r2SCAN+rVV10 shifted to the HSE06 gap gives C4H12O10Sr in P-1 a RI at 589 nm (35° from the c axis) of 1.49, a real part of the refractive index at 589 nm with the electric field 51° off the a axis of 1.57 and a RI (λ = 589 nm, close to the ac-plane normal) of 1.61. SevenNet-0 (machine-learned potential) predicts that NaLaVO4 in P4/nmm (-1.5% uniaxial strain along [001]) (remark: not the ground state) has a lowest optical phonon frequency at Γ (imaginary shown as negative) of 60.04 cm-1. LDA predicts that TbScO3 in Pnma has a mean atomic volume of 11.8 Å³ per atom. As measured, TbScO3 (Pnma) has a volume of 12.39 Å³/atom (diffraction). HSE06 predicts that Pd<sub>7</sub>Au in Fm-3m, no. 225 has a DOS near E<sub>F</sub> (about ±0.4 eV) of 1.174 states/eV per atom, an elastic tensor component C<sub>11</sub> of 141.4 GPa, an elastic tensor component C<sub>12</sub> of 183.9 GPa and an elastic tensor component C<sub>44</sub> of 41.09 GPa. r2SCAN with HSE06 band edges gives O substituting for P (O<sub>P</sub>) in ordered ZnGeAs<sub>1.5</sub>P<sub>0.5</sub> in C2, no. 5 a no. of unpaired e⁻ (charge +1) of 0.00, a no. of unpaired e⁻ (charge 0) of 1 and a no. of unpaired e⁻ (charge -1) of 0.00. r2SCAN predicts that Ti<sub>2</sub>RuO<sub>6</sub> in P4<sub>2</sub>/mnm, no. 136 has a shear modulus G of 103 GPa and an elastic modulus of 270 GPa. HSE06 predicts that wurtzite ZnTe in P63mc has a calculated band gap of 2.33 eV. Experiment gives ZnTe (P63mc) a band gap of 2.3 eV (nanostructure, micro-photoluminescence of single nanowires at room temperature). r2SCAN+rVV10 gives LiTlSnSe<sub>2</sub> in C2/m, no. 12 a mean atomic volume of 27.0 Å³ per atom. r2SCAN predicts that Ho<sub>3</sub>Pd<sub>4</sub>Ge<sub>4</sub> in Immm, no. 71 has a Drude plasma frequency in the a direction of 3.6 eV, a ħω_p,b of 2.7 eV and a Drude plasma energy ħω_p in the c direction of 2.9 eV. HSE06 predicts that Al2VF9 in P-3m1 has a high-frequency relative permittivity of 1.97, an optical index n of 1.40, a birefringence of 0.001, a below-bandgap Fresnel reflectance of 0.028 and an α<sub>e</sub> of 8.77 Å³ per formula unit. HISS gives ordered Cd<sub>0.5</sub>Hg<sub>0.5</sub>Se in Cm, no. 8 a calculated band gap of 0.95 eV. HSE06 predicts that a pair made of Cl substituting for O and Ge substituting for Al (Cl<sub>O</sub>–Ge<sub>Al</sub>) in α-Al<sub>2</sub>O<sub>3</sub> in R-3c, no. 167 (remark: shallow levels aren't counted) has a most positive stable net charge of 2 e and a lowest stable charge state of -2 e. r2SCAN gives Ca<sub>2</sub>TaPt<sub>4</sub>Ge<sub>3</sub> in P-4m2, no. 115 an unscreened Drude plasma frequency ħω_p of 2.54 eV, a minimum unscreened plasma energy over polarizations of 2.31 eV, a lowest plasmon energy ħω_pl of 15.39 eV, a solar absorptance of an opaque sample of 50 %, a visible light transmittance of a 10 nm film of 27 % and a width of the photon-energy range with hyperbolic dispersion of 0.00 eV. r2SCAN gives Ca<sub>2</sub>CdN<sub>2</sub> in I4/mmm, no. 139 a calculated density of 4.28 g/cc, a decomposition energy ΔE<sub>d</sub> (compound minus competing phases) of 4 meV per atom and a cohesive energy E<sub>c</sub> of 3.65 eV per atom. r2SCAN gives Al3NAs2 in I-4m2 (at 12 GPa) a lowest optical phonon frequency at Γ (imaginary shown as negative) of 76.24 cm-1, a κ<sub>l</sub>,avg (300 K) of 22.15 W/(m K), a phonon thermal conductivity perpendicular to the c-axis at 300 K of 28.08 W/(m K) and a lattice thermal conductivity (κ<sub>xx</sub> + κ<sub>yy</sub> + κ<sub>zz</sub>)/3 at 300 K with one isotope per element of 22.15 W/(m K). r2SCAN predicts that a (11-20) slab of Bi<sub>6</sub>SeO<sub>12</sub> in R-3, no. 148 (terminated by Bi over O and BiO) has a surface energy of 0.27 J/m2. r2SCAN predicts that Ir<sub>4</sub>AlB<sub>3</sub> in Pmmm, no. 47 has a density of states at the Fermi level of 0.20 per eV per atom. r2SCAN gives ordered AgTa<sub>0.5</sub>Nb<sub>0.5</sub>O<sub>3</sub> in P2<sub>1</sub>2<sub>1</sub>2, no. 18 a number of 2p electrons per oxygen atom in filled states of 4.9 and a barycentre of the filled part of the O 2p band referenced to the valence band edge E<sub>v</sub> of -3.14 eV. HSE06 gives Pd<sub>3</sub>Cu<sub>2</sub> in R-3m, no. 166 (at 8 GPa) a DOS near E<sub>F</sub> (about ±0.2 eV) of 0.467 states/eV per atom. PBEsol gives Mg<sub>13</sub>Rh(CN<sub>2</sub>)<sub>14</sub> in P-3m1, no. 164 a net magnetization of 0.02 μ_B/atom. r2SCAN predicts that ErRhIn in P-62m, no. 189 has a real permittivity ε′ at 633 nm of -0.91 and a dielectric loss factor ε″ at 633 nm wavelength of 13. PBEsol predicts that Y<sub>2</sub>MnIr<sub>4</sub>Si<sub>3</sub> in P-4m2, no. 115 (remark: not the ground state) has a DOS near E<sub>F</sub> (about ±0.4 eV) of 0.595 states/eV per atom, a near-E<sub>F</sub> spin polarization of -9.70 % and a largest single-site spin moment (m<sub>max</sub>) of 1.666 Bohr magnetons. r2SCAN gives La<sub>2</sub>NbO<sub>5</sub> in Pnma, no. 62 a calculated density of 5.86 g/cc. r2SCAN+U+rVV10 predicts that AgCu2Cl6 in P-1 has a site-averaged Ag spin moment (incl. induced contributions) of 1 Bohr magnetons and a site-averaged Cu spin moment (incl. induced contributions) of 1 Bohr magnetons. r2SCAN predicts that NiRh<sub>2</sub>Te<sub>2</sub> in Ibam, no. 72 has a calculated SOC-corrected band gap of 0.00 eV. r2SCAN gives La<sub>4</sub>Pd<sub>3</sub> in I-43d, no. 220 a ΔH<sub>f</sub> of -0.71 eV per atom. r2SCAN predicts that Ag<sub>3</sub>Sn<sub>4</sub> in C2/m, no. 12 has an ε<sub>2</sub>^inter(3 eV) of 6.3 and an ε<sub>2</sub>^inter(5 eV) of 4.1. r2SCAN gives a (021) slab of Ga<sub>2</sub>AlAsTe<sub>3</sub> in Cm, no. 8 (remark: may be polar) a surface energy of 0.42 J/m2. r2SCAN gives Rb<sub>3</sub>AsO<sub>4</sub> in Pnma, no. 62 a maximum phonon wavenumber of 834 cm-1, a highest zone-centre LO frequency of 834 cm-1, a phonon band centre of 267 cm-1, a Debye temperature from the mean phonon frequency of 513 K, a largest phonon band gap of 360 cm-1 and a zero-point energy of 49.7 meV per atom. r2SCAN gives Sr<sub>2</sub>AgAl<sub>7</sub> in P4mm, no. 99 an ε<sub>2</sub>^inter(0.5 eV) of 46, an ε<sub>2</sub>^inter(0.75 eV) of 37, an ε<sub>2</sub>^inter(1 eV) of 26, an ε<sub>2</sub>^inter(1.25 eV) of 21, an ε<sub>2</sub>^inter(1.5 eV) of 24 and an ε<sub>2</sub>^inter(2 eV) of 29. r2SCAN+U predicts that CeB<sub>2</sub>O<sub>4</sub>F in Pbca, no. 61 has a DOS effective mass m<sub>d</sub>* of the conduction band of 27 mₑ, a conduction-band effective DOS at 300 K of 3.5e+21 per cm³, a gap to the next-higher conduction band in the same spin channel of 0.00 eV, an exchange splitting between the conduction band minima of the two spin channels of 0.84 eV, a valence band DOS mass of 19 mₑ and a valence band effective density of states N<sub>v</sub> at 300 K of 2.1e+21 per cm³. r2SCAN gives the scandium protactinium molybdenum oxide ScPaMoO6 in P-31c a net magnetization of 0.22 μ_B/atom.